Calculated properties

CaSi2Ge2 [#164] | DFT (PBEsol) | phonon-limited in-plane resistivity ρ_ab at 300 K 16.29 uOhm cm | c-axis electron-phonon resistivity at 300 K 37.13 uOhm cm | e-ph coupling constant 0.360 | electronic mean free path at T = 300 K 11.44 nm
ordered Zr0.5Ti0.5C [#129], 2/2 superlattice | DFT (PBEsol) | phonon-limited in-plane resistivity ρ_ab at 300 K 24.30 uOhm cm | c-axis electron-phonon resistivity at 300 K 20.25 uOhm cm | e-ph coupling constant 0.209 | electronic mean free path at T = 300 K 16.88 nm
bcc Li, (001) biaxial strain, ε_∥ = +1.6%, ε_⊥ = 0 | DFT (PBEsol) | phonon-limited in-plane resistivity ρ_ab at 300 K 10.70 uOhm cm | c-axis electron-phonon resistivity at 300 K 11.02 uOhm cm | e-ph coupling constant 0.435 | electronic mean free path at T = 300 K 11.60 nm [expt.: unstrained Li (Im-3m): resistivity = 8.55 μΩ cm (DC), resistivity = 9.3 μΩ cm (293 K); unstrained Li (phase not stated): electron–phonon coupling constant = 0.41 (empirical, from tunnelling, Tc and specific heat)]
hcp Zn [#194] | DFT (r2SCAN) | phonon-limited in-plane resistivity ρ_ab at 300 K 5.859 uOhm cm | c-axis electron-phonon resistivity at 300 K 7.057 uOhm cm | e-ph coupling constant 0.452 | electronic mean free path at T = 300 K 16.23 nm [expt.: resistivity = 5.9 μΩ cm (hexagonal, single crystal, in the basal plane, 298 K), resistivity = 6 μΩ cm (along c, heading says room temperature, text says near 0 C), electron–phonon coupling constant = 0.38 (by McMillan's formula, from Tc and Debye temperature, mu* = 0.1)]
LaRuSi3 [#107] | DFT (PBEsol) | phonon-limited in-plane resistivity ρ_ab at 300 K 27.58 uOhm cm | c-axis electron-phonon resistivity at 300 K 17.75 uOhm cm | electronic mean free path at T = 300 K 7.846 nm
Pt2Al3 [P-3m1], at 5 GPa | DFT (PBEsol) | phonon-limited in-plane resistivity ρ_ab at 300 K 4.878 uOhm cm | c-axis electron-phonon resistivity at 300 K 8.573 uOhm cm | e-ph coupling constant 0.160 | electronic mean free path at T = 300 K 31.51 nm
NbSiAs [#129] | DFT (PBEsol) (remark: doubtful: the k-mesh, or the interpolation on it, may be too coarse) | phonon-limited in-plane resistivity ρ_ab at 300 K 35.78 uOhm cm | c-axis electron-phonon resistivity at 300 K 47.37 uOhm cm | e-ph coupling constant 0.164 | electronic mean free path at T = 300 K 14.36 nm [expt.: resistivity = 410 μΩ cm (300 K)]
α-Ta2C [#164], [0001] axis strained uniaxially by +1% | DFT (r2SCAN) | phonon-limited in-plane resistivity ρ_ab at 300 K 16.11 uOhm cm | c-axis electron-phonon resistivity at 300 K 12.88 uOhm cm | e-ph coupling constant 0.194 | electronic mean free path at T = 300 K 17.28 nm [expt.: unstrained Ta2C (P-3m1): resistivity = 49 μΩ cm (293 K)]